Calculated properties

r²SCAN+DMFT at 600 K with a fixed double counting, paramagnetic run on Ni3Pt4 [R3, #146] finished: gap in the paramagnetic DMFT spectral function = 0.0 eV, max. local √⟨m_z²⟩ (DMFT) = 1.04 μB, largest dynamically screened local magnetic moment along a single axis in the paramagnetic phase (DMFT) = 0.32 μB
PBEsol+DMFT at 600 K with a fixed double counting, paramagnetic run on Mn5GeB2 [I4/mcm, #140], double counting: fixed, bands: pbesol, kelvin: 600 finished: gap in the paramagnetic DMFT spectral function = 0.0 eV, largest dynamically screened local magnetic moment along a single axis in the paramagnetic phase (DMFT) = 1.62 μB, max. local √⟨m_z²⟩ (DMFT) = 2.49 μB
PBEsol+DMFT at 600 K with a fixed double counting, paramagnetic run on V3Cr2 [I4/mmm, #139] finished: gap in the paramagnetic DMFT spectral function = 0.0 eV, DMFT mass enhancement 1/Z = 1.27, Sommerfeld parameter γ per f.u. in dynamical mean-field theory (DMFT) = 19.5 mJ/(mol K²), max. local √⟨m_z²⟩ (DMFT) = 1.98 μB, largest dynamically screened local magnetic moment along a single axis in the paramagnetic phase (DMFT) = 0.29 μB
PBEsol+DMFT at 300 K with a fixed double counting, paramagnetic run on Ti11CrGa6 [P-62m, #189], double counting: fixed, bands: pbesol, kelvin: 300 finished: gap in the paramagnetic DMFT spectral function = 0.0 eV, DMFT mass enhancement 1/Z = 1.38, Sommerfeld parameter γ per f.u. in dynamical mean-field theory (DMFT) = 75.2 mJ/(mol K²), largest dynamically screened local magnetic moment along a single axis in the paramagnetic phase (DMFT) = 0.87 μB, max. local √⟨m_z²⟩ (DMFT) = 2.60 μB
r²SCAN+DMFT at 600 K with a fixed double counting, paramagnetic run on MgNiTi4N6 [P21/m, #11], double counting: fixed, bands: r2scan, kelvin: 600 finished: gap in the paramagnetic DMFT spectral function = 0.0 eV
r²SCAN+DMFT at 600 K with a fixed double counting, paramagnetic run on Nb2Mo2Mn8InAlSn2 [P4/mmm], double counting: fixed, bands: r2scan, kelvin: 600 finished: gap in the paramagnetic DMFT spectral function = 0.0 eV, largest dynamically screened local magnetic moment along a single axis in the paramagnetic phase (DMFT) = 1.04 μB, max. local √⟨m_z²⟩ (DMFT) = 2.26 μB
PBEsol+DMFT at 600 K with a fixed double counting, paramagnetic run on Sc3MnNi8 [R3m, #160] finished: gap in the paramagnetic DMFT spectral function = 0.0 eV, max. local √⟨m_z²⟩ (DMFT) = 3.85 μB, largest dynamically screened local magnetic moment along a single axis in the paramagnetic phase (DMFT) = 3.74 μB
PBEsol+DMFT at 600 K with a fixed double counting, paramagnetic run on Ni6Pd9In [P4/mmm, #123], double counting: fixed, kelvin: 600 finished: gap in the paramagnetic DMFT spectral function = 0.0 eV, DMFT mass enhancement 1/Z = 2.20, Sommerfeld parameter γ per f.u. in dynamical mean-field theory (DMFT) = 166.2 mJ/(mol K²), largest dynamically screened local magnetic moment along a single axis in the paramagnetic phase (DMFT) = 0.60 μB, max. local √⟨m_z²⟩ (DMFT) = 1.08 μB
PBEsol+DMFT at 600 K with a fixed double counting, paramagnetic run on triclinic Mn4Al11, double counting: fixed, bands: pbesol, kelvin: 600 finished: gap in the paramagnetic DMFT spectral function = 0.0 eV, DMFT mass enhancement 1/Z = 2.98, Sommerfeld parameter γ per f.u. in dynamical mean-field theory (DMFT) = 77.9 mJ/(mol K²), largest dynamically screened local magnetic moment along a single axis in the paramagnetic phase (DMFT) = 1.50 μB, max. local √⟨m_z²⟩ (DMFT) = 2.38 μB
r²SCAN+DMFT at 600 K with a fixed double counting, paramagnetic run on Cr3GeC [Cmcm, #63], double counting: fixed, bands: r2scan, kelvin: 600 finished: gap in the paramagnetic DMFT spectral function = 0.0 eV, largest dynamically screened local magnetic moment along a single axis in the paramagnetic phase (DMFT) = 0.98 μB, max. local √⟨m_z²⟩ (DMFT) = 2.21 μB
PBEsol+DMFT at 600 K with a fixed double counting, paramagnetic run on V3Mn4Ga [R3] finished: gap in the paramagnetic DMFT spectral function = 0.0 eV, DMFT mass enhancement 1/Z = 2.20, Sommerfeld parameter γ per f.u. in dynamical mean-field theory (DMFT) = 58.0 mJ/(mol K²), max. local √⟨m_z²⟩ (DMFT) = 2.66 μB, largest dynamically screened local magnetic moment along a single axis in the paramagnetic phase (DMFT) = 1.70 μB
r²SCAN+DMFT at 600 K, paramagnetic run on Ti4O5 [I4/m, #87], double counting: following, kelvin: 600 finished: gap in the paramagnetic DMFT spectral function = 0.0 eV, DMFT mass enhancement 1/Z = 1.46
r²SCAN+DMFT at 600 K with a fixed double counting, paramagnetic run on ScTa3V2Fe12 [I-4m2, #119], double counting: fixed, bands: r2scan, kelvin: 600 finished: gap in the paramagnetic DMFT spectral function = 0.0 eV, largest dynamically screened local magnetic moment along a single axis in the paramagnetic phase (DMFT) = 0.77 μB, max. local √⟨m_z²⟩ (DMFT) = 1.98 μB
r²SCAN+DMFT at 600 K with a fixed double counting, paramagnetic run on A-site-ordered perovskite calcium copper ruthenate, double counting: fixed, kelvin: 600 finished: gap in the paramagnetic DMFT spectral function = 0.0 eV
PBEsol+DMFT at 600 K with J = 0.4 eV and a fixed double counting, paramagnetic run on L21 Co2TiSn, j: 0.4, double counting: fixed, bands: pbesol, kelvin: 600 finished: gap in the paramagnetic DMFT spectral function = 0.0 eV, DMFT mass enhancement 1/Z = 1.59, Sommerfeld parameter γ per f.u. in dynamical mean-field theory (DMFT) = 18.8 mJ/(mol K²), largest dynamically screened local magnetic moment along a single axis in the paramagnetic phase (DMFT) = 0.35 μB, max. local √⟨m_z²⟩ (DMFT) = 1.55 μB
PBEsol+DMFT at 600 K with a fixed double counting, paramagnetic run on zinc blende manganese antimonide, double counting: fixed, kelvin: 600 finished: gap in the paramagnetic DMFT spectral function = 0.0 eV, largest dynamically screened local magnetic moment along a single axis in the paramagnetic phase (DMFT) = 3.80 μB, max. local √⟨m_z²⟩ (DMFT) = 3.89 μB
r²SCAN+DMFT at 600 K with a fixed double counting, paramagnetic run on ordered Ti2Co3RhIn1.5Ga0.5 [R-3m, #166], double counting: fixed, bands: r2scan, kelvin: 600 finished: gap in the paramagnetic DMFT spectral function = 0.0 eV, largest dynamically screened local magnetic moment along a single axis in the paramagnetic phase (DMFT) = 0.50 μB, max. local √⟨m_z²⟩ (DMFT) = 1.55 μB
r²SCAN+DMFT at 600 K with a fixed double counting, paramagnetic run on B20 manganese monogermanide finished: gap in the paramagnetic DMFT spectral function = 0.0 eV, max. local √⟨m_z²⟩ (DMFT) = 2.64 μB, largest dynamically screened local magnetic moment along a single axis in the paramagnetic phase (DMFT) = 1.88 μB [experiment: band gap = 0 eV (a metal, no gap)]
PBEsol+DMFT at 600 K with a fixed double counting, paramagnetic run on Dy4NiTl [F-43m, #216] (remark: 4f levels left out; 4f moments left out) finished: gap in the paramagnetic DMFT spectral function = 0.0 eV, DMFT mass enhancement 1/Z = 1.02, Sommerfeld parameter γ per f.u. in dynamical mean-field theory (DMFT) = 15.5 mJ/(mol K²), max. local √⟨m_z²⟩ (DMFT) = 1.02 μB, largest dynamically screened local magnetic moment along a single axis in the paramagnetic phase (DMFT) = 0.04 μB
r²SCAN+DMFT at 600 K with a fixed double counting, paramagnetic run on Fe5B3 [I4/mcm, #140], double counting: fixed, bands: r2scan, kelvin: 600 finished: gap in the paramagnetic DMFT spectral function = 0.0 eV, largest dynamically screened local magnetic moment along a single axis in the paramagnetic phase (DMFT) = 0.90 μB, max. local √⟨m_z²⟩ (DMFT) = 1.93 μB
r²SCAN+DMFT at 600 K with a fixed double counting, paramagnetic run on CrCoSi2 [P21, #4], double counting: fixed, bands: r2scan, kelvin: 600 finished: gap in the paramagnetic DMFT spectral function = 0.0 eV, DMFT mass enhancement 1/Z = 1.34, largest dynamically screened local magnetic moment along a single axis in the paramagnetic phase (DMFT) = 0.34 μB, max. local √⟨m_z²⟩ (DMFT) = 1.86 μB
PBEsol+DMFT at 600 K with a fixed double counting, paramagnetic run on Ti2Fe2GaC3 [P63/mmc, #194], double counting: fixed, bands: pbesol, kelvin: 600 finished: gap in the paramagnetic DMFT spectral function = 0.0 eV, DMFT mass enhancement 1/Z = 1.28, Sommerfeld parameter γ per f.u. in dynamical mean-field theory (DMFT) = 11.2 mJ/(mol K²), largest dynamically screened local magnetic moment along a single axis in the paramagnetic phase (DMFT) = 0.23 μB, max. local √⟨m_z²⟩ (DMFT) = 1.70 μB
r²SCAN+DMFT at 600 K with a fixed double counting, paramagnetic run on Zr2Fe3Si [P63/mmc, #194] finished: gap in the paramagnetic DMFT spectral function = 0.0 eV, long-time local moment from DMFT = 0.95 μB
PBEsol+DMFT at 600 K with a fixed double counting, paramagnetic run on Co3Zn3C [Fd-3m, #227], double counting: fixed, bands: pbesol, kelvin: 600 finished: gap in the paramagnetic DMFT spectral function = 0.0 eV, DMFT mass enhancement 1/Z = 1.49, Sommerfeld parameter γ per f.u. in dynamical mean-field theory (DMFT) = 12.4 mJ/(mol K²), largest dynamically screened local magnetic moment along a single axis in the paramagnetic phase (DMFT) = 0.20 μB, max. local √⟨m_z²⟩ (DMFT) = 1.41 μB